DFT results

Crystal & Space group & System & measured & Functional & Remark & Result \\
\hline
Zn₃Ni₅Fe₁₆O₃₂ & P1 & - & - & r2SCAN+U & - & energy above the hull (EAH) 9 meV/atom; mass density 5.32 g/cm^3 \\
gray As & R3̄m & conduction electrons & - & HSE06 + spin-orbit coupling & - & maximum power factor divided by relaxation time at 300 K 6.2 ×10¹⁰ W/(m K² s); maximum power factor divided by relaxation time at 600 K 27 ×10¹⁰ W/(m K² s); maximum power factor divided by relaxation time at 900 K 54 ×10¹⁰ W/(m K² s) \\
Ba2YTaO6 & I4/m & - & - & the RPA on formation and cohesion (on r2SCAN's orbitals) & - & RPA cohesive energy 6.56 eV atom⁻¹; formation energy E_f at the RPA level -3.49 eV atom⁻¹ \\
LaAuGa₂Al₄ & P4/mmm & mercury on the gallium site, 1 out of 8 & - & WC & - & density of states N(E) averaged over approximately EF ± 0.4 eV 0.260 states/eV per atom \\
Cr2UTcO8 & Cmmm & - & - & r2SCAN+U & - & total magnetic moment per atom 0.00 μB/atom \\
Pnma FeB(001) on R-3c NaNO3(11-20) & - & - & - & r2SCAN+rVV10 & - & shortest interfacial contact distance 1.84 Å; dipole-induced potential shift at the interface -0.48 eV \\
BiInTeS₂ & P2₁/m & missing sulfur atom, 2e Wyckoff site, (x, y, z) = (0.9, 0.25, 0.57) & - & DD-RSH-CAM & further charges may be stable & transition level ε(+2/0) measured from the VBM 1.22 eV; transition level ε(+2/0) measured down from the CBM 0.42 eV \\
VCoCuGa & F4̄3m & - & - & DFT-r2SCAN & - & total magnetic moment per atom 0.00 μB/atom \\
Cu8Ge & I4/mmm & neutral Cu vacancy, site 8h at 0.33 0.33 0, Cu-rich & - & DFT-r2SCAN & - & defect formation energy (no ionic relaxation) 0.79 eV; ΔM_tot 0.0 μB \\
Zr₄SnTe₅ & C2/m & - & - & r2SCAN+rVV10 & - & Zr 4d projected DOS at the Fermi level (states/eV per Zr atom) 0.81; Sn 5s projected DOS at the Fermi level (states/eV per Sn atom) 0.006; Sn 5p projected DOS at the Fermi level (states/eV per Sn atom) 0.099; Te 5s projected DOS at the Fermi level (states/eV per Te atom) 0.004; Te 5p projected DOS at the Fermi level (states/eV per Te atom) 0.15 \\
ordered Cd₀.₇₅Zn₀.₂₅Se₀.₇₅Te₀.₂₅ & Pm & (010) biaxial strain, ε∥ = -2.4%, ε⊥ = 0 & - & LC-ωPBE & - & computed band-gap energy 6.35 eV \\
stannite Cu₂BeSnS₄ & - & 300 K & - & DFT-r2SCAN & - & percentage ratio of third-order to harmonic forces under classical thermal sampling 20; 4ph percentage of the scattering rate of heat-carrying modes 12; off-diagonal contribution to lattice thermal conductivity in percent 2 \\
Na₃La₂PuTe₆ & C2/m & - & - & DFT-HSE06 & - & computed band-gap energy 1.95 eV \\
SnSeS & P2/m & - & - & r2SCAN+D3(BJ) & - & formation energy from the elements -0.51 eV atom⁻¹ \\
PtVSbS₆ & P2₁/m & - & - & r2SCAN+rVV10 & - & mass density 5.07 g/cm^3; decomposition energy ΔEd (compound minus competing phases) 17 meV/atom; energy of cohesion 4.17 eV atom⁻¹ \\
monolayer PtSTe stacked on monolayer InSe & - & - & - & r2SCAN+rVV10 with HSE06 band edges & - & ΔEc (PtSTe relative to InSe) 0.287 eV \\
AgCu₂SbTe₄ & I4̄2m & fluorine interstitial & - & r2SCAN+rVV10 & - & single-atom fluorine binding energy in the host 2.50 eV; excess volume of the cell with one added F atom over the pristine cell 2.8 Å³; Δμ_tot of the cell upon incorporation of a single F atom 0.00 μB \\
MgSeO4 & Cmcm & electrons & - & HSE06 + spin-orbit coupling & - & maximum power factor divided by relaxation time at 300 K 3.0 ×10¹⁰ W/(m K² s); maximum power factor divided by relaxation time at 600 K 8.2 ×10¹⁰ W/(m K² s); maximum power factor divided by relaxation time at 900 K 15 ×10¹⁰ W/(m K² s) \\
Fr₃IrF₆ & C2/m & - & - & DFT-r2SCAN & - & average net Bader charge per Fr atom 0.94 e; average net Bader charge per Ir atom 1.70 e; average net Bader charge per F atom -0.75 e \\
cubic GaAs & - & hydrogen interstitial neighboring indium on the gallium site & - & DFT-r2SCAN & - & metastable transition level ε(+1/0) measured from the VBM 1.05 eV; metastable transition level ε(0/-1) measured from the VBM 0.28 eV \\
CoAg₂Cu₂ & I4/mmm & -1% (001) biaxial strain & - & mTASK & - & total magnetic moment per atom 0.38 μB/atom \\
YPt₆Al & P4/mmm & - & - & DFT-r2SCAN & - & compression modulus 211 GPa \\
ZnAs2O4 & P21/c & - & volume = 14.33 Å³/atom (diffraction) & r2SCAN+rVV10 & - & V/N 14.1 Å3/atom \\
rammelsbergite (NiAs₂) & Pnnm & - & - & DFT-r2SCAN & - & highest phonon energy ħω_max 36 meV \\